## B2 ScMg
DFT-PBEsol results
dimensionless electron–phonon coupling λ<sub>el</sub>-ph: 0.333
conduction-electron mean free path at 300 K: 4.213 nm

## Rb [Im-3m, #229]
DFT-PBEsol results
dimensionless electron–phonon coupling λ<sub>el</sub>-ph: 0.167
conduction-electron mean free path at 300 K: 18.74 nm

## L12 Al<sub>3</sub>Zr
DFT-PBEsol results
remark: doubtful
dimensionless electron–phonon coupling λ<sub>el</sub>-ph: 0.374

## Cu [Fm-3m, #225]
DFT-r2SCAN results
dimensionless electron–phonon coupling λ<sub>el</sub>-ph: 0.125
conduction-electron mean free path at 300 K: 39.94 nm
expt.: electron–phonon coupling constant = 0.13 (average over Fermi surface)

## rock-salt LaS [Fm-3m]
DFT-r2SCAN results
dimensionless electron–phonon coupling λ<sub>el</sub>-ph: 0.428
conduction-electron mean free path at 300 K: 6.471 nm

## β-LiAl [Fd-3m], at 10 GPa
DFT-PBEsol results
dimensionless electron–phonon coupling λ<sub>el</sub>-ph: 0.231
conduction-electron mean free path at 300 K: 15.04 nm

## AlB2-type ScB<sub>2</sub> [P6/mmm, #191], +0.75% shear strain between [11-20] and [1-100]
DFT-PBEsol results
dimensionless electron–phonon coupling λ<sub>el</sub>-ph: 0.303
conduction-electron mean free path at 300 K: 13.81 nm

## B2 CuPd [Pm-3m, #221], +1.5% biaxial strain in the (110) plane
DFT-PBEsol results
dimensionless electron–phonon coupling λ<sub>el</sub>-ph: 0.130
conduction-electron mean free path at 300 K: 26.05 nm

## Zr [Fm-3m, #225]
DFT-r2SCAN results
dimensionless electron–phonon coupling λ<sub>el</sub>-ph: 1.318
conduction-electron mean free path at 300 K: 1.927 nm
expt.: Zr (hcp, P63/mmc): electron–phonon coupling constant = 0.41

## TaNb [Pm-3m, #221]
DFT-r2SCAN results
dimensionless electron–phonon coupling λ<sub>el</sub>-ph: 1.225
conduction-electron mean free path at 300 K: 2.852 nm
expt.: TaNb (alloy, Im-3m): electron–phonon coupling constant = 0.708 (by McMillan's formula)

## Ti [Fm-3m]
DFT-r2SCAN results
dimensionless electron–phonon coupling λ<sub>el</sub>-ph: 1.122
conduction-electron mean free path at 300 K: 1.704 nm
expt.: Ti (P63/mmc): electron–phonon coupling constant = 0.38 (by McMillan's formula, from Tc and Debye temperature, mu* = 0.13)

## V [Im-3m, #229]
DFT-PBEsol results
remark: doubtful
dimensionless electron–phonon coupling λ<sub>el</sub>-ph: 1.679
expt.: electron–phonon coupling constant = 0.82 (inversion of superconducting tunnelling spectra)

## MoAl [Cmmm, #65]
DFT-PBEsol results
dimensionless electron–phonon coupling λ<sub>el</sub>-ph: 0.396
conduction-electron mean free path at 300 K: 9.339 nm

## rock-salt HfC [Fm-3m], at 8 GPa
DFT-r2SCAN results
dimensionless electron–phonon coupling λ<sub>el</sub>-ph: 0.173
conduction-electron mean free path at 300 K: 28.26 nm

## Ag [Fm-3m], +1.5% shear strain between [110] and [001]
DFT-r2SCAN results
dimensionless electron–phonon coupling λ<sub>el</sub>-ph: 0.140
conduction-electron mean free path at 300 K: 49.50 nm
expt.: unstrained Ag (Fm-3m): electron–phonon coupling constant = 0.1 (point-contact (transport-like) lambda, free-electron model, point-contact spectroscopy)

## Al<sub>5</sub>Cu [P2/m, #10], on the lattice of AgAl5
DFT-PBEsol results
dimensionless electron–phonon coupling λ<sub>el</sub>-ph: 0.622
conduction-electron mean free path at 300 K: 9.593 nm

## B2 AlRu, at 2.5 GPa
DFT-PBEsol results
dimensionless electron–phonon coupling λ<sub>el</sub>-ph: 0.363
conduction-electron mean free path at 300 K: 9.087 nm

## B2 TiRu [Pm-3m]
DFT-PBEsol results
dimensionless electron–phonon coupling λ<sub>el</sub>-ph: 0.140
conduction-electron mean free path at 300 K: 34.14 nm

## LaIr2 [Fd-3m]
DFT-r2SCAN results
remark: doubtful
dimensionless electron–phonon coupling λ<sub>el</sub>-ph: 0.268

## Mo [Im-3m], at 5 GPa
DFT-PBEsol results
dimensionless electron–phonon coupling λ<sub>el</sub>-ph: 0.423
conduction-electron mean free path at 300 K: 13.17 nm
expt.: Mo (bcc, Im-3m) at ambient pressure: electron–phonon coupling constant = 0.41

## CsCl-type AlCo, at 10 GPa
DFT-r2SCAN results
dimensionless electron–phonon coupling λ<sub>el</sub>-ph: 0.053
conduction-electron mean free path at 300 K: 95.17 nm

## MoReTaP<sub>3</sub> [P-6, #174]
DFT-r2SCAN results
remark: doubtful
dimensionless electron–phonon coupling λ<sub>el</sub>-ph: 0.336

## NiB [Cmcm, #63], -1.6% biaxial strain in the (100) plane
DFT-PBEsol results
dimensionless electron–phonon coupling λ<sub>el</sub>-ph: 0.189
conduction-electron mean free path at 300 K: 13.49 nm

## C15 Mg<sub>2</sub>La [Fd-3m, #227]
DFT-r2SCAN results
dimensionless electron–phonon coupling λ<sub>el</sub>-ph: 0.542
conduction-electron mean free path at 300 K: 3.810 nm